Computed values

With DFT-PBEsol, we obtain for PrNi5 [P6/mmm] a cell volume per atom of 13.0 Å³ per atom. Experiment gives it a volume of 14.12 Å³/atom (diffraction).

With r2SCAN+rVV10, we obtain for Cs2Ag2ZrS4 [P42/mcm] a cell volume per atom of 28.5 Å³ per atom.

With DFT-r2SCAN, we obtain for CaRu(BO3)2 [R-3] a cell volume per atom of 10.6 Å³ per atom.

With r2SCAN+U, we obtain for SrCu3O4 [Pm-3n] a cell volume per atom of 11.4 Å³ per atom.

Calculations on Mg3Pd6Ag2Au [C2/m] (+1.6% biaxial strain in the (001) plane) with DFT-r2SCAN yield a cell volume per atom of 16.1 Å³ per atom.

Calculations on Ti5TaRh6 [Immm] with DFT-r2SCAN yield a cell volume per atom of 14.8 Å³ per atom.

With DFT-PBEsol, we obtain for CuAgNi2Al2 [Amm2] a cell volume per atom of 12.7 Å³ per atom.

Calculations on Fe3Co2Pd [P2/m] with PET-OMat-S (machine-learned potential) yield a cell volume per atom of 12.4 Å³ per atom.

With DFT-HSE06, we obtain for Sc2N [R-3m] a cell volume per atom of 15.8 Å³ per atom.

With DFT-r2SCAN, we obtain for Ga4NP2As [P3m1] (P3m1 order with 30% unlike pairs) a cell volume per atom of 18.6 Å³ per atom.

Calculations on FrAsCl6 [C2/c] with r2SCAN+rVV10 yield a cell volume per atom of 28.4 Å³ per atom.

With DFT-PBEsol, we obtain for SnPbSi2CGe3 [Cm] a cell volume per atom of 21.9 Å³ per atom.

Calculations on Sr2CdI6 [P-31m] (at 4.5 GPa) with MACE-MPA-0+D3(BJ) (machine-learned potential) yield a cell volume per atom of 34.8 Å³ per atom.

With r2SCAN+D3(BJ)-ATM, we obtain for C4H2N2O4 [P21/c] (at 3 GPa) a cell volume per atom of 8.8 Å³ per atom. Measurements on C4H2N2O4 (P21/c) at ambient pressure find a volume of 10.12 Å³/atom (293 K, diffraction).

With DFT (LDA), we obtain for YVO4 [I41/amd] a cell volume per atom of 12.8 Å³ per atom. In experiments on YVO4 (I41/amd), the volume is 13.28 Å³/atom (diffraction).

With DFT-r2SCAN, we obtain for PdPtSi [P63mc] a cell volume per atom of 15.1 Å³ per atom.

Calculations on Fe2Ga [P-3m1] with PET-OMat-S (machine-learned potential) yield a cell volume per atom of 12.5 Å³ per atom.

With DFT-r2SCAN, we obtain for pyroxene-type BiGaO3 a cell volume per atom of 13.9 Å³ per atom.

With DFT-PBEsol, we obtain for Sb3Se2 [R-3m] a cell volume per atom of 26.9 Å³ per atom.

With DFT-PBEsol, we obtain for Sr4Ca2Pt3Li3 [P1] a cell volume per atom of 30.0 Å³ per atom.

Calculations on W2MoSe6 [P-6m2] with HSE06+D3 yield a cell volume per atom of 20.8 Å³ per atom.

Calculations on CuPt-ordered InAlP2 [R3m] (+1% uniaxial strain along [0001]) with DFT-PBEsol yield a cell volume per atom of 22.9 Å³ per atom.

With DFT-r2SCAN, we obtain for SrCa2Ag [P4mm] a cell volume per atom of 36.4 Å³ per atom.

With DFT-PBEsol, we obtain for Pb6CdSe7 [I4/mmm] (+1% biaxial strain in the (110) plane) a cell volume per atom of 28.1 Å³ per atom.